tetragonal LaPS4 (space group I41/acd, No. 142), substitutional Cl on the S site (Cl_S), Wyckoff position 32g (0.1, 0.11, 0.0), chemical potential limit giving the lowest defect formation energy / r²SCAN+rVV10 with HSE06 band edges / formation energy (E_F = E_g/2): 1.21 eV
orthorhombic ordered Sn0.5Ge0.5S (space group Pmn21, No. 31) / r2SCAN meta-GGA / m*_DOS,e: 0.89 m_e / density of states effective mass of holes m_dh: 0.84 m_e / closest approach in energy of the next band to the lowest conduction band in the vicinity of the CBM: 0.49 eV / electron effective mass in the lightest direction: 0.18 m_e / electron effective mass in the heaviest direction: 0.50 m_e / splitting between the spin-up and spin-down conduction band minima: 0.00 eV
tetragonal CuGaSnSe4 (space group I-4, No. 82) / HSE06+SOC / undoped thermopower at 900 K with ∇T along a: -458 μV K⁻¹ / intrinsic Seebeck coefficient along the c axis at 900 K: -237 μV K⁻¹
orthorhombic Y3MnC3 (space group Cmcm, No. 63) / r2SCAN meta-GGA / electron occupation of the 4d subshell per yttrium atom: 1.9 / electron occupation of the 3d subshell per manganese atom: 5.7 / Mn 3d-band center vs. E_F (occupied states): -2.83 eV / electron occupation of the 2p subshell per carbon atom: 3.3 / C 2p-band center vs. E_F (occupied states): -2.76 eV
rhombohedral KNa2ScI6 (space group R3, No. 146) / r²SCAN+rVV10 / ⟨q_Bader⟩(K): 0.82 e / ⟨q_Bader⟩(Na): 0.87 e / ⟨q_Bader⟩(Sc): 1.83 e / ⟨q_Bader⟩(I): -0.73 e
ferroelectric orthorhombic hafnium dioxide, substitutional Mg on the Hf site next to substitutional Ti on the Hf site (Mg_Hf–Ti_Hf) / PBE0 (remark: Mg_Hf–Ti_Hf(-4) may not be converged) / (−3/−4) charge transition level above the VBM: 5.96 eV
tetragonal SrMn2As2(101) surface (space group I4/mmm, No. 139), top layer As, then Mn, from the bulk band edges / HSE06 hybrid DFT / surface EA: 3.99 eV
Sr2Ca2Bi2O (space group I4/mmm) / r²SCAN+rVV10 / square root of the c-axis mean-square displacement (MSD) of O at 298 K: 0.136 Å / root mean square atomic displacement (O, ⊥ c, 298 K): 0.089 Å
orthorhombic In2MoO6 (space group Pbcn, No. 60) / HSE06 hybrid DFT / calculated lowest direct bandgap: 3.27 eV
rhombohedral AlBN2 (space group R3m, No. 160), ε_[0001] = +0.8%, uniaxial / CHGNet 0.3.0 (machine-learned potential) / average volume per atom: 8.2 A^3/atom
monoclinic Rb2KScF6 / r2SCAN meta-GGA / E_hull: 0.0 meV/atom / cohesive energy: 4.73 eV per atom / volumetric mass density: 3.36 g/cc
olivine-type magnesium thioaluminate, Al self-interstitial (Al_i) / r²SCAN with HSE06 band edges (remark: further charges may be stable) / zero-phonon transition energy for hole capture by the q = +1 defect: 2.24 eV / relaxation energy for hole capture in charge state +1: 0.62 eV / mean phonon energy of the q → q + 1 hole-capture transition with q = +1: 47 meV / HR factor S, lower limit (h⁺ capture, charge state +1): 13.2 / classical barrier for nonradiative hole capture in charge state +1: 1.07 eV / E_em (radiative h⁺ capture, initial charge +1): 1.63 eV
tetragonal Y2CuAu3 (space group P4mm, No. 99) / r2SCAN meta-GGA / imaginary part of the dielectric constant due to interband transitions at 3 eV: 13 / imaginary part of the dielectric constant due to interband transitions at 5 eV: 7.9
rhombohedral La2CoPtO6 (space group R-3, No. 148) / r²SCAN+U / hydrostatic pressure coefficient of the energy gap: 4.7 meV/GPa / calculated ∂E_g/∂(ln V): -0.80 eV / calculated a_V (lowest direct gap): -2.85 eV / logarithmic volume derivative of the magnetic moment: 0.09 / bulk modulus: 170 GPa
orthorhombic TaNb2 (space group Cmmm, No. 65) / HSE06 hybrid DFT / lowest zone-center optical phonon frequency (negative if imaginary): 78.63 1/cm
cubic LiIn2GaF6 (space group Fm-3m, No. 225) / r2SCAN meta-GGA / E_hull: 64 meV/atom / cohesive energy: 3.94 eV per atom / volumetric mass density: 5.09 g/cc
orthorhombic V2Ni3Ga (space group Cmmm, No. 65) / r2SCAN meta-GGA / unscreened Drude plasma frequency ħω_p: 3.87 eV / minimum unscreened ħω_p over polarizations: 2.80 eV / position of the lowest plasmon resonance: 15.88 eV / absorptance averaged over the solar spectrum in the opaque limit: 42 % / visible light transmittance of a 10 nm film: 16 % / hyperbolic window width: 0.00 eV
monoclinic BaSn2S3 (space group C2/c, No. 15) / r²SCAN+rVV10 / average volume per atom: 28.4 A^3/atom [expt.: BaSn2S3 (P21/m): volume = 26.70 Å³/atom (diffraction)]
orthorhombic ScMoB4 (space group Immm, No. 71) / r2SCAN meta-GGA / calculated energy gap: 0.00 eV
AgCu4F8 (space group C2/m) / r²SCAN+U / ⟨q_Bader⟩(Ag): 0.82 e / ⟨q_Bader⟩(Cu): 1.26 e / ⟨q_Bader⟩(F): -0.73 e
tetragonal Sc2VIr5B2 (space group P4/mbm, No. 127), 193Ir Mössbauer spectroscopy / r2SCAN meta-GGA / average isomer shift relative to Ir metal: 0.35 mm/s
orthorhombic MnFe3 (space group Pmm2, No. 25) / r2SCAN meta-GGA / average volume per atom: 12.8 A^3/atom
Nd2O2Se(0001) covered by Au(111) / r²SCAN+rVV10 (remark: this method failed a lab check: work of separation) / work of separation per unit area: 0.891 J/m²
monoclinic Na3LiNiRuO6 (space group C2, No. 5) / r²SCAN+U / effective mass of electrons: 18.00 m_e